Calculated properties

We ran PET-OMat-S (machine-learned potential) on tetragonal Co<sub>3</sub>Fe<sub>2</sub>Mn<sub>5</sub> in P4/mmm and found that its V/N is 11.3 Å3/atom.
When InAu2Sb in Pm is calculated with PBEsol, the V/N is 21.4 Å3/atom.
When tetragonal AlCuOSe in P4/nmm (pressurized to 1 GPa) is calculated with r2SCAN+rVV10, the V/N is 13.3 Å3/atom.
In experiments on SiH3I (P21/c), the volume is 19.59 Å³/atom (diffraction). When orthorhombic SiH<sub>3</sub>I in Pmn2<sub>1</sub> is calculated with rVV10, the V/N is 19.1 Å3/atom.
Measurements on Si (Fd-3m) find a volume of 20.02 Å³/atom (298 K, diffraction). We ran HSE06 on monoclinic silicon in C2/m and found that its V/N is 21.5 Å3/atom.
We ran r2SCAN+rVV10 on triclinic TcAgO<sub>4</sub>F in P-1 and found that its V/N is 13.3 Å3/atom.
We ran r2SCAN+rVV10 on triclinic C<sub>12</sub>H<sub>14</sub>ClN<sub>5</sub>O<sub>4</sub> in P-1 and found that its V/N is 9.1 Å3/atom.
When trigonal In<sub>2</sub>Mg<sub>3</sub>Te<sub>4</sub> in P-3m1 is calculated with r2SCAN+rVV10, the V/N is 33.1 Å3/atom.
In experiments on Sn2ZnNa2S6 (Fdd2), the volume is 25.28 Å³/atom (293 K, diffraction). We ran r2SCAN+rVV10 on orthorhombic Sn<sub>2</sub>ZnNa<sub>2</sub>S<sub>6</sub> in Fdd2 and found that its V/N is 25.1 Å3/atom.
When Lu3AgO6 in P2/m is calculated with MACE-MPA-0 (machine-learned potential), the V/N is 13.3 Å3/atom.
When tetragonal RhIr<sub>2</sub>V in P4/mmm (-1% isotropic strain within the (110) plane) is calculated with BEEF-vdW, the V/N is 13.9 Å3/atom.
When tetragonal Ni<sub>2</sub>Zn<sub>5</sub>O<sub>9</sub> in I4<sub>1</sub>/acd is calculated with r2SCAN+U, the V/N is 10.1 Å3/atom.